Calculated properties

1. Rb2PtCl6 in Fm-3m, S-on-Cl substitution: HSE06 (+1/0) donor level above the valence band 0.88 eV, (+1/0) donor level below the conduction band 2.28 eV, (0/-1) acceptor level above the valence band 2.99 eV, (0/-1) acceptor level below the conduction band 0.17 eV
2. ZnBeSe2 in Cm: r2SCAN elastic stiffness constant C11 130 GPa, elastic stiffness constant C12 37.3 GPa, elastic stiffness constant C13 48.4 GPa, elastic stiffness constant C22 125 GPa, elastic stiffness constant C23 46.5 GPa, elastic stiffness constant C33 124 GPa
3. Cd3PCl3 in Pm, Li substituting for Cd (site 2 of 3), 1 in 12: AM05 (remark: doubtful: it includes the strain energy of another functional's geometry) energy of substitution -0.50 eV
4. defect chalcopyrite ZnIn2Te4: HSE06 calculated VBM–CBM gap 1.73 eV [experiment: band gap 1.4 eV (roughly, a direct gap, at an unstated temperature, by optical absorption)]
5. CrMnAs2 in Pmma: r2SCAN Cr atomic magnetic moment μ(Cr) 3.16 μB, Mn atomic magnetic moment μ(Mn) 3.77 μB
6. aragonite CaCO3 in Pnma, Cu interstitial: r²SCAN with HSE06 band edges (remark: further charges may be stable) zero-phonon transition energy for electron capture by the q = +2 defect 4.83 eV, relaxation energy E_rel (electron capture, initial charge +2) 1.66 eV, average vibrational quantum for electron capture by a centre of charge +2 69 meV, classical ΔEb for nonradiative electron capture at charge +2 1.52 eV, peak emission energy Eem for electron capture at charge +2 (if radiative) 3.18 eV, full width at half maximum of the emission band at room temperature for electron capture at charge +2 0.85 eV
7. Ag2NiF4 in Pbam, calculated at 300 K: r²SCAN+U median group speed of heat-carrying modes in the direction of poorest heat conduction 1.2 km/s, median τph (heat carriers, lowest-κ direction) 5.4 ps
8. α-Al2O3, F-on-O substitution adjacent to a Ge-on-Al substitution: r2SCAN complex binding energy (positive if bound) for (F_O-Ge_Al)[+2] formed from F_O[+1] + Ge_Al[+1] -0.63 eV, complex binding energy (positive if bound) for (F_O-Ge_Al)[0] formed from F_O[+1] + Ge_Al[-1] 1.40 eV
9. PtAuAl4 in P4/mmm: r2SCAN unscreened intraband plasma energy 7.75 eV, lowest principal unscreened plasma frequency 7.61 eV, lowest-energy plasmon 2.76 eV, optical transparency window width ΔE above the plasmon 0.00 eV, localized surface plasmon resonance quality factor −ε1/ε2 at 633 nm 4.0, αs (opaque sample) 20 %
10. LiInMo3O8 in P3m1, V on Li's site: r²SCAN with HSE06 band edges (remark: further charges may be stable) no. of unpaired e⁻ (charge +3) 1, no. of unpaired e⁻ (charge +2) 2, no. of unpaired e⁻ (charge +1) 3
11. Sc2Mg3Zr in P4/mmm: r2SCAN bulk modulus K 58 GPa
12. Sr6Sb2AsP in P21/c: r²SCAN+rVV10 bulk modulus K 35 GPa
13. Sc2PdAl in Fm-3m: r2SCAN mean net atomic charge of Sc from Bader analysis 1.50 e, mean net atomic charge of Pd from Bader analysis -1.88 e, mean net atomic charge of Al from Bader analysis -1.12 e
14. ZrCl4 in P2/c: r²SCAN+rVV10 and r²SCAN Raman shift of the strongest line 405 cm^-1, % of total integrated Raman intensity in the dominant peak 25, scattering efficiency of the strongest Raman line 280 ×10⁻⁹ per cm per sr, spectrally integrated Raman efficiency (all bands) 1100 ×10⁻⁹ per cm per sr, ⟨ε∞⟩ 3.27
15. Hg3ZnS4 in P-43m, interstitial Li: the study of a defect (r²SCAN+rVV10, against HSE06's band edges) ΔEf of the defect at midgap under optimal growth conditions for its formation -0.09 eV, energy to form the interstitial from its elemental reservoir at a mid-gap Fermi level -2.12 eV
16. MnMoS4 in P-6m2: r²SCAN+rVV10 Mo quadrupolar coupling magnitude 4.19 MHz, maximum molybdenum nuclear quadrupole resonance (NQR) frequency 1.26 MHz
17. Ba2GeAs2 in P21/c, holes: r²SCAN + spin-orbit coupling (remark: The undoped crystal's own electrons and holes change the coefficient by 10 μV/K or more up to 10¹⁸ per cm³ at 600 K and up to 10¹⁹ at 900 K, and the second set's often at heavier doping and lower temperature too. Those values, of which some even have their sign reversed, hang on the gap, and on giving electrons and holes the same relaxation time. r2SCAN usually makes a gap too narrow. HSE06 gives these bands a gap of 0.91 eV) S at carrier concentration 1e+18 cm⁻³ and T = 300 K 476 uV/K, S at carrier concentration 1e+19 cm⁻³ and T = 300 K 283 uV/K, S at carrier concentration 1e+20 cm⁻³ and T = 300 K 126 uV/K, S at carrier concentration 1e+21 cm⁻³ and T = 300 K 57 uV/K
18. YHfIr in Pnma: r2SCAN electron occupation of the 4d subshell per yttrium atom 2.0, EF-referenced center of mass of the occupied Y 4d partial DOS -2.17 eV, electron occupation of the 5d subshell per hafnium atom 3.0, EF-referenced center of mass of the occupied Hf 5d partial DOS -2.29 eV, electron occupation of the 5d subshell per iridium atom 8.0, EF-referenced center of mass of the occupied Ir 5d partial DOS -3.03 eV
19. glassy Ti0.79Zn0.21O1.79: r²SCAN with HSE06's shift (remark: a learned potential made the glass) calculated band gap energy by the Tauc method 4.011 eV, RI at 633 nm 2.357
20. Hf4IrGa3 in Pmm2: r2SCAN elastic stiffness constant C11 185 GPa, elastic stiffness constant C12 147 GPa, elastic stiffness constant C13 84.3 GPa, elastic stiffness constant C22 204 GPa, elastic stiffness constant C23 91.1 GPa, elastic stiffness constant C33 287 GPa
21. Al3N2As in P3m1: PBEsol frequency of the lowest Γ-point optical mode (negative values denote imaginary frequencies) 44.59 cm^-1
22. PtBr2I2 in P-1, neutral Br-site vacancy (site 2 of 2), 30-atom host supercell, chemical potentials taken from the elemental phases: BEEF-vdW (remark: doubtful: it includes the strain energy of another functional's geometry) defect formation enthalpy ΔHf 0.88 eV
23. K2LiCoH6 in P-3m1: r2SCAN zz component of the H electric-field-gradient tensor in its principal axis system 0.94 ×10²¹ V/m², ηQ(H) 0.20, H quadrupolar coupling magnitude 0.065 MHz, maximum hydrogen nuclear quadrupole resonance (NQR) frequency 0.052 MHz
24. SrMg2S3 in P-3m1: PBEsol calculated VBM–CBM gap 2.37 eV
25. YAgSn2S4 in P2/m, -1% uniaxial strain along [001]: HSE06 calculated VBM–CBM gap 1.06 eV
26. MgPd2Sb in Fm-3m: r2SCAN lightness (L*) 74, color coordinate a* -7, CIELAB b* -2, C* value in CIELAB color space 7
27. TiPd2Pt3 in Cmmm: r2SCAN real part ε1 of the complex permittivity for 633 nm light 0.95, absorptive part ε2 of the complex permittivity for 633 nm light 44
28. Cu2MgIn2S5 in Cm: r2SCAN specific heat capacity at constant volume cV (T = 298 K) 0.419 J g⁻¹ K⁻¹
29. Ni3Cu4 in I4/mmm: r2SCAN bulk modulus K 187 GPa
30. ordered In1.5Ga0.5Se3 in R3: r2SCAN ρ 5.962 g/cm³, average nearest-neighbor distance ⟨dNN⟩ 2.637 Å, lattice constant a 6.828 Å, c-axis length 18.38 Å, average nearest-neighbor distance at the 4-coordinate Se site 2.733 Å [experiment: In1.5Ga0.5Se3 (alloy, β-In2Se3 type): density 5.42 g/cm³ (X-ray density)]
31. Sr2ZrNbO6 in P4/mmm: r2SCAN E_form -3.30 eV atom⁻¹
32. MgPd6Au2 in P42/mnm: HSE06 calculated VBM–CBM gap 0.00 eV